DFT results

* cubic antiperovskite Sr3GeO: r²SCAN (remark: without LO-TO splitting) top zone-centre optical mode 283 cm⁻¹
* vanadia (V2O5) [P42/mbc]: r2SCAN+U (remark: without LO-TO splitting) top zone-centre optical mode 1094 cm⁻¹ [observed: V2O5 (Pmmn): highest zone-centre phonon = 992 cm⁻¹ (Raman spectroscopy)]
* Ni9FeZr2 [P4/mmm]: MACE-MPA-0 (machine-learned potential) (remark: without LO-TO splitting) top zone-centre optical mode 250 cm⁻¹
* Y2ScInS6 [R3]: r²SCAN (remark: without LO-TO splitting) top zone-centre optical mode 332 cm⁻¹
* Ga2PSb [Cm]: PET-OMAD-S (machine-learned potential) (remark: without LO-TO splitting) top zone-centre optical mode 346 cm⁻¹
* Mg3CuO4 [Cmmm]: r²SCAN (remark: without LO-TO splitting) top zone-centre optical mode 585 cm⁻¹
* YMgLa2 [Fm-3m]: BLYP (remark: without LO-TO splitting) top zone-centre optical mode 159 cm⁻¹
* AlGaBeSe4 [I-4], +1.6% isotropic strain within the (001) plane: B3LYP+SOC (remark: without LO-TO splitting) top zone-centre optical mode 460 cm⁻¹